First-principles data

We ran r2SCAN on PtFeV<sub>2</sub> [No. 123] and found that its plasma frequency is 4.52 eV, its rms Fermi velocity is 3.86 ×10⁵ m/s, its resistivity times mean free path is 9.81 ×10⁻¹⁶ Ω m², its lowest plasma frequency is 2.57 eV, its highest plasma frequency is 5.23 eV and its resistivity times mean free path along best axis is 7.21 ×10⁻¹⁶ Ω m².
We ran r2SCAN+rVV10 on PuAc<sub>3</sub>Rb<sub>4</sub>Te<sub>8</sub> [No. 166] and found that its mean Bader basin volume (Rb) is 30.5 Å³, its mean Bader basin volume (Ac) is 27.7 Å³, its mean Bader basin volume (Pu) is 24.4 Å³ and its mean Bader basin volume (Te) is 55.1 Å³.
We ran PBEsol+DMFT on the (100) surface of Co2NiAl [I-4m2] (3.6 Å film) and found that its largest lasting moment of a d shell in the paramagnet is 0.903 μB, its largest instantaneous moment of a d shell is 1.615 μB and its mass enhancement of the quasiparticles is 2.353.
We ran r2SCAN+U shifted to the HSE06 gap on CsMnGa2(PO4)3·2H2O [C2/c] and found that its refractive index at long wavelengths is 1.62, its electronic permittivity is 2.61, its refractive index at 589 nm is 1.63, its birefringence at long wavelengths is 0.030, its birefringence at 589 nm is 0.030 and its Abbe number is 72.
We ran r2SCAN shifted to the HSE06 gap on calcium disulfide [No. 140] and found that its calculated onset above band gap is 1.10 eV, its onset of direct absorption at 10 per μm is 3.87 eV, its direct absorption at 589 nm is 0.00 per μm and its efficiency of an ideal solar cell 0.5 μm thick by direct absorption is 1.6 %.
When orthorhombic Sr2OIBr [Ima2, No. 46] (ε_biax = -1.5% in the (100) plane) is calculated with r2SCAN, the lattice constant a is 6.434 Å, the lattice constant b is 12.32 Å, the lattice constant c is 7.478 Å, the density is 4.461 g/cm³, the mean distance to the nearest neighbour is 2.705 Å and the shortest distance from Br to its first shell of neighbours is 3.130 Å.
When C3H18N3Na3O9S3 [R-3] is calculated with r2SCAN+rVV10, the elastic constant (C15) is 0.2 GPa.
When GaFeNd<sub>3</sub>S<sub>7</sub> [No. 173] (at 300 K) is calculated with r2SCAN, the lattice thermal conductivity within one 100 nm grain (a) is 0.58 W/(m K), the lattice thermal conductivity within one 100 nm grain (b) is 0.58 W/(m K) and the lattice thermal conductivity within one 100 nm grain (c) is 1.0 W/(m K).
When MnSn5Se6 [C2/m] is calculated with r2SCAN+rVV10, the band centre from the valence band top (filled shells, Se 4p) is -3.49 eV.
We ran r2SCAN+rVV10 on In<sub>2</sub>TeCl [No. 59] and found that its band centre from the Fermi level (filled shells, Te 5p) is -3.06 eV, its electrons per atom (filled shells, Cl 3p) is 5.4 and its band centre from the Fermi level (filled shells, Cl 3p) is -4.11 eV.
When the (011) surface of Ga<sub>2</sub>Au<sub>2</sub>AgMgY<sub>3</sub> [No. 38] (Mg termination above Au) is calculated with r2SCAN, the work function is 3.86 eV.
We ran r2SCAN on the (111) surface of SrAl4O7 [C2/c] and found that its surface energy is 1.28 J/m².
We ran r2SCAN+rVV10 on BeGaI3 [Ama2] and found that its mean Bader basin volume (Be) is 2.8 Å³, its mean Bader basin volume (Ga) is 27.2 Å³ and its mean Bader basin volume (I) is 47.7 Å³.
When n-type conduction in niobium tetratelluride [No. 124] is calculated with r2SCAN+SOC (remark: The undoped crystal's own electrons and holes change the coefficient by 10 μV/K or more up to 10²¹ per cm³ at 300 K, up to 10²¹ at 600 K and up to 10²¹ at 900 K, and the second set's often at heavier doping and lower temperature too. Those values hang on the overlap, and on giving electrons and holes the same relaxation time. r2SCAN can close a real gap. HSE06 gives these bands no gap), the Seebeck coefficient at 600 K (doping 1e+18 per cm³) is -16 μV/K, the Seebeck coefficient at 600 K (doping 1e+19 per cm³) is -16 μV/K, the Seebeck coefficient at 600 K (doping 1e+20 per cm³) is -16 μV/K and the Seebeck coefficient at 600 K (doping 1e+21 per cm³) is -8 μV/K.
We ran r2SCAN+rVV10 on Sn<sub>2</sub>SbTe<sub>4</sub> [No. 65] and found that its formation energy is -0.18 eV per atom.
When CdCu<sub>3</sub>SbS<sub>5</sub> [No. 194] is calculated with r2SCAN+rVV10, the density is 4.86 g/cm³, the energy above competing phases is 214 meV/atom, the cohesive energy is 3.40 eV/atom and the states at Fermi level is 0.44 per eV per atom.
We ran PET-OMAD-S (machine-learned potential) on W<sub>4</sub>Ta [No. 166] (remark: without LO-TO splitting) and found that its highest zone-center phonon is 191 cm⁻¹.
When orthorhombic zinc germanium nitride is calculated with a hybrid's calculation of manganese's light (HSE06 ΔSCF on r2SCAN+U's structure, scaled to measurement), the energy of Mn²⁺'s emission is 2.09 eV.
We ran HSE06 on C<sub>23</sub>H<sub>18</sub>Ag<sub>2</sub>N<sub>12</sub> [No. 1] and found that its calculated least direct gap is 3.60 eV and its calculated band gap with spin-orbit coupling is 3.56 eV.
We ran HSE06 on MnFe3PtNi [Pmm2] (at 2.5 GPa) (remark: doubtful) and found that its volume is 13.2 Å³ per atom.
We ran r2SCAN with HSE06 band edges on N on O's site in BiSnSbO6 [P312] and found that its transition level above valence band (0/-1) is 1.20 eV and its transition level below conduction band (0/-1) is 2.25 eV.
When a neutral In vacancy defect in famatinite-type In<sub>0.25</sub>Ga<sub>0.75</sub>P [No. 121] (32-atom cell) is calculated with r2SCAN (remark: doubtful: the moment doesn't fit the electron count, so bands are partly filled on this k-mesh), the net spin moment of the cell is 0.775 μB and the largest spin moment on one atom is 0.093 μB.
When indium niobate [No. 65] is calculated with PBEsol, the elastic Debye temperature is 512.7 K.
When CaAsP [No. 6] is calculated with r2SCAN, the bulk over shear modulus is 1.54, the longitudinal sound speed is 5.28 km/s, the transverse sound speed is 3.11 km/s, the mean sound speed is 3.45 km/s, the Debye temperature is 368 K and the minimum lattice thermal conductivity is 0.82 W/(m K).
When K2CoO3 [Cmcm] is calculated with r2SCAN+U, the quadrupole coupling size (Co) is 72.7 MHz and the highest NQR line (Co) is 15.5 MHz.
We ran WC on the (001) surface of bcc tantalum (11.5 Å film) and found that its density of states within about 0.2 eV of the Fermi level is 1.063 states/eV per atom.
We ran r2SCAN on AgCu<sub>8</sub> [No. 71] and found that its reflectance (450 nm) is 57 %, its reflectance (550 nm) is 67 %, its reflectance (633 nm) is 72 % and its reflectance (650 nm) is 74 %.
We ran r2SCAN+U+rVV10 on manganese dioxide [No. 166] and found that its mean field temperature is 147 K and its Curie Weiss temperature is 146 K. Measurements on MnO2 (phase not stated) find a Curie-Weiss temperature of -480 K.
When LaBiOTe2 [P4/nmm] is calculated with r2SCAN shifted to the HSE06 gap+SOC, the calculated onset above band gap is 0.06 eV, the onset of direct absorption at 10 per μm is 0.64 eV and the efficiency of an ideal solar cell 0.5 μm thick by direct absorption is 9.3 %.
When Cu<sub>3</sub>RuY<sub>4</sub> [No. 123] is calculated with PET-OMat-S (machine-learned potential), the bulk modulus is 78 GPa.
We ran r2SCAN on Sc<sub>5</sub>S<sub>4</sub>Cl<sub>2</sub> [No. 166] and found that its bulk modulus is 39 GPa.
When Bi5Fe2O12 [C2/m] is calculated with r2SCAN+U, the nearest neighbours (Fe–O) is 1.99 Å and the nearest neighbours (Bi–O) is 2.13 Å.